Calculations on Bi2Te3-type In2Te3 with r²SCAN+rVV10 yield an absorptive part of the interband relative permittivity at 3 eV of 13 and an absorptive part of the interband relative permittivity at 5 eV of 9.6. With r²SCAN, we obtain for LiCuCO3 (Ibca) an effective mass of electrons of 2.10 m_e. Calculations on CoTiMoS6 (P2/m, No. 10) with r²SCAN+rVV10 yield an enthalpy of formation of -0.82 eV per atom. Calculations on Lu2O2Se (P63/mmc, No. 194) with HSE yield a computed band gap of 2.98 eV. Calculations on Ba3PBr2 (Fddd, No. 70) with r²SCAN+rVV10 yield a ρ × λ (worst axis) of 39.1 ×10⁻¹⁶ Ω m². Calculations on GaPSSe3 (P1) (+1.5% biaxial strain in the (001) plane) with r²SCAN yield a volume of 26.2 Å^3/atom. Calculations on RhSn (P213) with r²SCAN yield an enthalpy of formation of -0.46 eV per atom. Calculations on a-Sn–Ga–O (27.6 at.% Sn, 6.9 at.% Ga and 65.5 at.% O) with r²SCAN+rVV10 (remark: a learned potential made the glass) yield a harmonic lattice specific heat C_V at 100 K of 0.159 J g⁻¹ K⁻¹, a harmonic lattice specific heat C_V at 150 K of 0.240 J g⁻¹ K⁻¹, a harmonic lattice specific heat C_V at 200 K of 0.304 J g⁻¹ K⁻¹, a harmonic lattice specific heat C_V at 250 K of 0.353 J g⁻¹ K⁻¹, a harmonic lattice specific heat C_V at 300 K of 0.389 J g⁻¹ K⁻¹ and a harmonic lattice specific heat C_V at 400 K of 0.435 J g⁻¹ K⁻¹. With r²SCAN, we obtain for a (31-1)-oriented Sr2Ru3O8 surface (C2/m, No. 12) (top layer O, then O and Ru) a local moment on the ruthenium atoms nearest the surface of 0.85 μB. Calculations on a substitutional silicon impurity at the boron site in ZnTi(BO3)2 (P21/c, No. 14) (at the allowed chemical potentials that minimize its formation energy) with r²SCAN with HSE06 band edges (remark: further charges may be stable) yield a defect formation enthalpy with the Fermi energy at midgap of -0.15 eV. Calculations on the complex formed by a substitutional carbon impurity at the silicon site and the silicon vacancy in β-Si3N4 with HSE (remark: C_Si–v_Si(+1) can rearrange into a lower defect; the host may rearrange around C_Si–v_Si(+1); C_Si–v_Si can rearrange into a lower defect) yield an E(+/0) - E_VBM of 0.86 eV and an E_CBM - E(+/0) of 4.92 eV. Calculations on BiSb2 (Cm, No. 8) with r²SCAN+rVV10 yield a Sb 5p orbital occupancy per atom of 3.2 and an occupied Sb 5p band centre relative to E_F of -3.07 eV. With r²SCAN, we obtain for La6YMg5 (Cmmm, No. 65) a C44 of 31.6 GPa, a C55 of 32.3 GPa and a C66 of 8.0 GPa. Calculations on KCrV2O7 (P2/c, No. 13) with r²SCAN+U yield a volume of 12.0 Å^3/atom. Calculations on Rh2PdSn4 (R-3m) with r²SCAN yield an absorptive part of the interband relative permittivity at 0.5 eV of 50, an absorptive part of the interband relative permittivity at 0.75 eV of 44, an absorptive part of the interband relative permittivity at 1 eV of 24, an absorptive part of the interband relative permittivity at 1.25 eV of 16, an absorptive part of the interband relative permittivity at 1.5 eV of 14 and an absorptive part of the interband relative permittivity at 2 eV of 13. With r²SCAN, we obtain for LaTm3S6 (P21/m, No. 11) a volume of 23.2 Å^3/atom. With r²SCAN, we obtain for Ca4Mg3In (R-3m) a zz component of the In electric-field-gradient tensor in its principal axis system of 0.87 ×10²¹ V/m², an In quadrupolar asymmetry parameter η_Q of 0.00, a magnitude of e²qQ/h at the In site of 16.2 MHz and a highest In NQR frequency of 2.70 MHz. With HSE06 with spin–orbit coupling, we obtain for holes in MgZn3S4 (Pm) a Seebeck coefficient α for a doping density of 1e+18/cm³ at 900 K of 743 uV/K, a Seebeck coefficient α for a doping density of 1e+19/cm³ at 900 K of 545 uV/K, a Seebeck coefficient α for a doping density of 1e+20/cm³ at 900 K of 349 uV/K and a Seebeck coefficient α for a doping density of 1e+21/cm³ at 900 K of 167 uV/K. With r²SCAN, we obtain for pyrite-type OsSe2 a bulk modulus B of 172 GPa. Calculations on K2Fe(CO3)(PO4) (P21/m, No. 11) with r²SCAN+U yield a Bader partial charge averaged over K sites of 0.88 e, a Bader partial charge averaged over Fe sites of 1.99 e, a Bader partial charge averaged over C sites of 2.37 e, a Bader partial charge averaged over P sites of 3.87 e and a Bader partial charge averaged over O sites of -1.43 e. Calculations on a (130)-oriented NiCuAl surface (Cmcm, No. 63) (NM calculation) with r²SCAN yield a surface energy γ of 2.00 J/m^2. With HSE, we obtain for electrons in the conduction band of PrBi (Fm-3m, No. 225) a maximum PF/τ at 300 K of 1.1 ×10¹⁰ W/(m K² s), a maximum PF/τ at 600 K of 4.3 ×10¹⁰ W/(m K² s) and a maximum PF/τ at 900 K of 9.3 ×10¹⁰ W/(m K² s). Calculations on Mn on Zr's site in ZrW2O8 (P213) with r²SCAN with HSE06 band edges (remark: further charges may be stable) yield an E(+/0) - E_VBM of 0.98 eV, an E_CBM - E(+/0) of 4.20 eV, an E(0/-) - E_VBM of 2.82 eV, an E_CBM - E(0/-) of 2.36 eV, an E(-/2-) - E_VBM of 3.52 eV and an E_CBM - E(-/2-) of 1.67 eV. With r²SCAN, we obtain for GaAs (P42/mnm, No. 136) (biaxial ε_∥ = +2.4%, (001) plane) a volume of 24.9 Å^3/atom. When unstrained GaAs (F-43m) is measured, the volume is 22.59 Å³/atom (diffraction). With r²SCAN, we obtain for Fe2CoAl4 (I4/mmm, No. 139) a bulk modulus B of 113 GPa. Calculations on VNiPt4 (C2/m, No. 12) with r²SCAN yield a magnitude of e²qQ/h at the Ni site of 6.17 MHz and a highest Ni NQR frequency of 3.19 MHz. With r²SCAN+U, we obtain for CsAgFeF6 (Pnma, No. 62) a paramagnetic Curie temperature θ_p of -196 K. Calculations on C8H8N2O4 (P-1, No. 2) with r²SCAN+rVV10 yield a computed direct band gap of 2.30 eV. With r²SCAN, we obtain for Zr6FeCo (Amm2, No. 38) a plasma frequency ω_p of 2.23 eV, a √⟨v_F²⟩ of 2.18 ×10⁵ m/s, a ρ·λ of 23.2 ×10⁻¹⁶ Ω m², a smallest intraband plasma frequency of 1.50 eV, a Drude plasma energy (maximum over directions) of 3.16 eV and a resistivity–mean free path product along the best axis of 12.3 ×10⁻¹⁶ Ω m². With r²SCAN, we obtain for Cr2OSe (P21/m, No. 11) a paramagnetic Curie temperature θ_p of -370 K. With r²SCAN with HSE06 band edges, we obtain for the magnesium vacancy in Mg2GaSbN4 (Pmn21, No. 31) (Δμ from equilibrium with the host's decomposition products) (remark: further charges may be stable) a defect formation enthalpy with the Fermi energy at midgap of 5.53 eV. With HSE, we obtain for CaGeS2 (Fd-3m, No. 227) a strong optical absorption onset E_onset at 10 μm⁻¹ of 3.200 eV, a spectral reflectance at 589 nm of 26.64 %, a refractive index at a wavelength of 589 nm of 3.133, an Im(ñ) at 589 nm of 0.000, a refractive index at a wavelength of 193 nm of 1.806 and an Im(ñ) at 193 nm of 2.935.